Calculations on Ge2Si7C [Imm2] (+4.5% shear strain between [010] and [100]) with HSE06 yield a calculated band gap of 0.4 eV. With G0W0 with spin-orbit coupling, we obtain for barium dititanate [C2] a calculated band gap of 4.1 eV. Experiment gives BaTi2O5 (C2) a band gap of 3.4 eV (single crystal, optical absorption edge). Calculations on C11H13N3O8 [P-1] with HSE06 yield a calculated band gap of 4.2 eV. With HSE06, we obtain for Na2SO4 [Cmcm] a calculated band gap of 7.1 eV. Calculations on Mg2CdS3 [Cmc21] with HSE06 yield a calculated band gap of 3.7 eV. Calculations on ScAl2N3 [I-4m2] (+2% uniaxial strain along [001]) with HSE06 yield a calculated band gap of 3.6 eV. Calculations on CoPd [P-6m2] with OFR2 yield a calculated band gap of 0.0 eV. Experiment gives Pd0.5Co0.5 (alloy) a band gap of 0 eV (metallic, no gap). With HSE06, we obtain for B6As5Sb [Pm] a calculated band gap of 1.5 eV. Calculations on HgAg2SiTe4 [I-42m] with HSE06 yield a calculated band gap of 0.6 eV. With HSE06, we obtain for Sr4AlTaO8 [Cmmm] a calculated band gap of 5.0 eV. Calculations on RbLi(NO3)2 [C2/c] with r2SCAN yield a calculated band gap of 3.8 eV. Calculations on Ca2FeTaO6 [P21/m] with r2SCAN+U yield a calculated band gap of 2.5 eV. With r2SCAN+rVV10, we obtain for Tl2PbHg2Se4 [C2/m] a calculated band gap of 0.7 eV. Calculations on CsCeCoS3 [Cmcm] with HSE06 yield a calculated band gap of 1.1 eV. Calculations on γ-TiCu [P4/nmm] (+1.5% shear strain between [110] and [001]) with r2SCAN yield a calculated band gap of 0.0 eV. Calculations on ZnCdC2N4 [R-3m] (1 + 1 superlattice) with HSE03 yield a calculated band gap of 3.3 eV. Calculations on skutterudite CoAs3 [Im-3] (on the r2SCAN structure) with B3LYP yield a calculated band gap of 0.9 eV. Experiment gives it a band gap of 0.18 eV (skutterudite, polycrystal, hot-pressed, thermal gap from resistivity). Calculations on a (110)-oriented slab of ZrAu2Ga (about 9 Å thick, with Ag for the outermost Au) with HSE06 yield a calculated band gap of 0.0 eV. Calculations on the (001) face of Ag4Cu3 [C2/m] (15.1 Å film) with HISS yield a calculated band gap of 0.0 eV. With HSE06, we obtain for Ba4Cd2Sb3P [Cm] a calculated band gap of 1.0 eV. Calculations on Dy2OS2 [Pnma] with HSE06 (remark: 4f levels left out) yield a calculated band gap of 3.1 eV. With r2SCAN, we obtain for RuGe [P6/mmm] a calculated band gap of 0.0 eV. In experiments on RuGe (B20 cubic, P213), the band gap is 0.15 eV (ceramic, electrical resistivity). Calculations on Ca2AgNpO6 [C2/m] with HSE06 yield a calculated band gap of 1.9 eV. Calculations on RhPdZnSn [F-43m] with r2SCAN yield a calculated band gap of 0.0 eV. Calculations on Cs3Rb2AuSb2 [R-3m] with HSE06 yield a calculated band gap of 1.6 eV. Calculations on LaAuSi [P63mc] with HISS+SOC (remark: doubtful) yield a calculated band gap of 0.0 eV. With r2SCAN, we obtain for PrCo2B2C [I4/mmm] (remark: 4f levels left out) a calculated band gap of 0.0 eV. Calculations on YPd2 [Cmcm] with r2SCAN yield a calculated band gap of 0.0 eV. With GW (G₀W₀@r2SCAN), we obtain for In4Sn3O12 [P1] a calculated band gap of 3.0 eV. Experimentally, In4Sn3O12 (phase not stated) has an optical gap of 3.5 eV (film, 1e+21 carriers per cm³, 298 K, rough value, sputtered at room temperature, degenerate n-type, optical transmission). With LDA, we obtain for SrZrFe4Ge4 [C2/m] a calculated band gap of 0.0 eV. Calculations on L12 MnNi3 [Pm-3m] with HSE06 yield a calculated band gap of 0.0 eV. Measurements on it find a band gap of 0 eV (ordered fcc, metallic, no gap). With DD-RSH-CAM with spin-orbit coupling, we obtain for RbSbSe2 [P-1] a calculated band gap of 2.5 eV.